[r²SCAN] TiAl (I41/amd): energy above hull = 43 meV/atom, cohesive energy = 4.54 eV/atom, states at Fermi level = 0.42 per eV per atom, unenhanced Sommerfeld coefficient = 1.96 mJ/(mol K²), density = 3.83 g/cm³ [experiment: TiAl (L1_0, P4/mmm): cohesive energy 4.51 eV per atom; TiAl (P4/mmm): density 3.9 g/cm³]
[r²SCAN] BaUNi2As2 (P-3m1): energy above hull = 0.0 meV/atom, cohesive energy = 4.64 eV/atom, states at Fermi level = 0.50 per eV per atom, unenhanced Sommerfeld coefficient = 7.08 mJ/(mol K²), density = 8.50 g/cm³, formation energy with spin-orbit coupling = -0.891 eV/atom
[r²SCAN] Pd3Ag2Au6 (C2/m): energy above hull = 0.0 meV/atom, cohesive energy = 3.63 eV/atom, states at Fermi level = 0.24 per eV per atom, unenhanced Sommerfeld coefficient = 6.3 mJ/(mol K²), density = 15.54 g/cm³, formation energy with spin-orbit coupling = -0.123 eV/atom
[r²SCAN] Ba3In11 (Immm): energy above hull = 43 meV/atom, cohesive energy = 2.81 eV/atom, states at Fermi level = 0.41 per eV per atom, unenhanced Sommerfeld coefficient = 13.6 mJ/(mol K²), density = 6.60 g/cm³
[r²SCAN] Sr2Rh2Ge (Fdd2): energy above hull = 0.0 meV/atom, cohesive energy = 4.27 eV/atom, states at Fermi level = 0.42 per eV per atom, unenhanced Sommerfeld coefficient = 4.95 mJ/(mol K²), density = 6.49 g/cm³
[r²SCAN] MgNbIr2 (I4/mmm): energy above hull = 0.0 meV/atom, cohesive energy = 6.19 eV/atom, states at Fermi level = 0.26 per eV per atom, unenhanced Sommerfeld coefficient = 2.40 mJ/(mol K²), density = 13.48 g/cm³, formation energy with spin-orbit coupling = -0.583 eV/atom
[r²SCAN] NbV2W (P4/mmm): energy above hull = 80 meV/atom, cohesive energy = 5.94 eV/atom, states at Fermi level = 1.15 per eV per atom, unenhanced Sommerfeld coefficient = 10.88 mJ/(mol K²), density = 10.43 g/cm³, formation energy with spin-orbit coupling = -0.001 eV/atom
[r²SCAN] Hf4GaSnC2 (P-6m2): energy above hull = 17 meV/atom, cohesive energy = 6.69 eV/atom, states at Fermi level = 0.26 per eV per atom, unenhanced Sommerfeld coefficient = 4.88 mJ/(mol K²), density = 11.48 g/cm³, formation energy with spin-orbit coupling = -0.846 eV/atom
[r²SCAN] Au4Sn2Sb (P21/m): energy above hull = 68 meV/atom, cohesive energy = 3.27 eV/atom, states at Fermi level = 0.42 per eV per atom, unenhanced Sommerfeld coefficient = 7.00 mJ/(mol K²), density = 12.42 g/cm³, formation energy with spin-orbit coupling = -0.020 eV/atom
[r²SCAN] PdSn2 (Fm-3m): energy above hull = 0.0 meV/atom, cohesive energy = 3.88 eV/atom, states at Fermi level = 0.35 per eV per atom, unenhanced Sommerfeld coefficient = 2.49 mJ/(mol K²), density = 8.39 g/cm³, formation energy with spin-orbit coupling = -0.332 eV/atom [experiment: PdSn2 (I41/acd): Sommerfeld coefficient 5.13 mJ/(mol K²) (at low temperatures, from the heat capacity, on a single crystal), formation enthalpy -150 kJ/mol, or -0.518 eV per atom (at 300 K, by direct drop calorimetry)]
[r²SCAN] Sc2Ir2Ga (Immm): energy above hull = 52 meV/atom, cohesive energy = 5.99 eV/atom, states at Fermi level = 0.44 per eV per atom, unenhanced Sommerfeld coefficient = 5.20 mJ/(mol K²), density = 10.22 g/cm³, formation energy with spin-orbit coupling = -0.954 eV/atom
[r²SCAN] Ba6AuP (P-31c): energy above hull = 34 meV/atom, cohesive energy = 2.95 eV/atom, states at Fermi level = 0.40 per eV per atom, unenhanced Sommerfeld coefficient = 7.52 mJ/(mol K²), density = 4.10 g/cm³, formation energy with spin-orbit coupling = -0.572 eV/atom
[r²SCAN] Y3Ag2Zn7 (R-3m): energy above hull = 49 meV/atom, cohesive energy = 2.70 eV/atom, states at Fermi level = 0.53 per eV per atom, unenhanced Sommerfeld coefficient = 15.1 mJ/(mol K²), density = 7.07 g/cm³
[r²SCAN] LaZrPt (P4/nmm): energy above hull = 0.0 meV/atom, cohesive energy = 6.01 eV/atom, states at Fermi level = 0.78 per eV per atom, unenhanced Sommerfeld coefficient = 5.52 mJ/(mol K²), density = 9.07 g/cm³, formation energy with spin-orbit coupling = -0.912 eV/atom
[r²SCAN] Y8PtSe4S3 (R-3m): energy above hull = 7 meV/atom, cohesive energy = 5.65 eV/atom, states at Fermi level = 0.35 per eV per atom, unenhanced Sommerfeld coefficient = 13.1 mJ/(mol K²), density = 5.89 g/cm³, formation energy with spin-orbit coupling = -2.049 eV/atom
[r²SCAN] NiCu2Zn (C2/m): energy above hull = 45 meV/atom, cohesive energy = 3.56 eV/atom, states at Fermi level = 0.34 per eV per atom, unenhanced Sommerfeld coefficient = 3.24 mJ/(mol K²), density = 9.02 g/cm³
[r²SCAN] Mg2ZrPd2 (Cmmm): energy above hull = 101 meV/atom, cohesive energy = 3.96 eV/atom, states at Fermi level = 0.68 per eV per atom, unenhanced Sommerfeld coefficient = 8.05 mJ/(mol K²), density = 6.16 g/cm³
[r²SCAN] Ca2RuN3 (Cmce): energy above hull = 109 meV/atom, cohesive energy = 4.71 eV/atom, states at Fermi level = 0.44 per eV per atom, unenhanced Sommerfeld coefficient = 6.24 mJ/(mol K²), density = 4.26 g/cm³
[r2SCAN+rVV10] La6P5F (C2/m): energy above hull = 6 meV/atom, cohesive energy = 5.69 eV/atom, states at Fermi level = 0.30 per eV per atom, unenhanced Sommerfeld coefficient = 8.5 mJ/(mol K²), density = 5.31 g/cm³
[r²SCAN] SrPd2GaAl (P4/nmm): energy above hull = 43 meV/atom, cohesive energy = 4.04 eV/atom, states at Fermi level = 0.46 per eV per atom, unenhanced Sommerfeld coefficient = 5.35 mJ/(mol K²), density = 6.59 g/cm³
[r²SCAN] kappa-Hf9Mo4S: energy above hull = 8 meV/atom, cohesive energy = 6.22 eV/atom, states at Fermi level = 0.69 per eV per atom, unenhanced Sommerfeld coefficient = 22.8 mJ/(mol K²), density = 12.15 g/cm³, formation energy with spin-orbit coupling = -0.317 eV/atom
[r²SCAN] YPt2In (P21/m): energy above hull = 38 meV/atom, cohesive energy = 5.51 eV/atom, states at Fermi level = 0.43 per eV per atom, unenhanced Sommerfeld coefficient = 4.00 mJ/(mol K²), density = 12.21 g/cm³, formation energy with spin-orbit coupling = -0.998 eV/atom
[r²SCAN] Ir2Al3 (P-3m1): energy above hull = 93 meV/atom, cohesive energy = 5.86 eV/atom, states at Fermi level = 0.55 per eV per atom, unenhanced Sommerfeld coefficient = 6.45 mJ/(mol K²), density = 9.98 g/cm³, formation energy with spin-orbit coupling = -0.832 eV/atom
[r²SCAN] Zr2TiPd4As4 (Pm): energy above hull = 0.0 meV/atom, cohesive energy = 4.87 eV/atom, states at Fermi level = 0.12 per eV per atom, unenhanced Sommerfeld coefficient = 3.0 mJ/(mol K²), density = 8.18 g/cm³
[r²SCAN] ZrTaAl6 (P4/mmm): energy above hull = 16 meV/atom, cohesive energy = 4.83 eV/atom, states at Fermi level = 0.20 per eV per atom, unenhanced Sommerfeld coefficient = 3.76 mJ/(mol K²), density = 5.45 g/cm³, formation energy with spin-orbit coupling = -0.429 eV/atom
[r²SCAN] ordered YNi2Sn0.5Ge1.5 (P-4m2): energy above hull = 24 meV/atom, cohesive energy = 4.82 eV/atom, states at Fermi level = 0.55 per eV per atom, unenhanced Sommerfeld coefficient = 6.55 mJ/(mol K²), density = 7.52 g/cm³, formation energy with spin-orbit coupling = -0.643 eV/atom
[r²SCAN] La2Ni4BiAs3 (P-4m2): energy above hull = 87 meV/atom, cohesive energy = 4.49 eV/atom, states at Fermi level = 0.47 per eV per atom, unenhanced Sommerfeld coefficient = 11.2 mJ/(mol K²), density = 8.61 g/cm³, formation energy with spin-orbit coupling = -0.738 eV/atom
[r²SCAN] Sr4Ru6O18Cl (I23): energy above hull = 0.0 meV/atom, cohesive energy = 5.17 eV/atom, states at Fermi level = 0.20 per eV per atom, unenhanced Sommerfeld coefficient = 13.9 mJ/(mol K²), density = 5.35 g/cm³
[r²SCAN] Sr8Rh3IrO16 (I-4): energy above hull = 0.0 meV/atom, cohesive energy = 5.19 eV/atom, states at Fermi level = 0.33 per eV per atom, unenhanced Sommerfeld coefficient = 22.1 mJ/(mol K²), density = 6.28 g/cm³, formation energy with spin-orbit coupling = -2.225 eV/atom
[r²SCAN] Mg6NiAg2 (P-62m): energy above hull = 35 meV/atom, cohesive energy = 2.41 eV/atom, states at Fermi level = 0.39 per eV per atom, unenhanced Sommerfeld coefficient = 8.37 mJ/(mol K²), density = 4.18 g/cm³
[r2SCAN+rVV10] MgIn5Te8 (C2): energy above hull = 49 meV/atom, cohesive energy = 2.97 eV/atom, states at Fermi level = 0.28 per eV per atom, unenhanced Sommerfeld coefficient = 9.2 mJ/(mol K²), density = 5.34 g/cm³, formation energy with spin-orbit coupling = -0.463 eV/atom
[r²SCAN] Ba4Zn3In (I4/mmm): energy above hull = 51 meV/atom, cohesive energy = 2.12 eV/atom, states at Fermi level = 0.72 per eV per atom, unenhanced Sommerfeld coefficient = 13.60 mJ/(mol K²), density = 5.05 g/cm³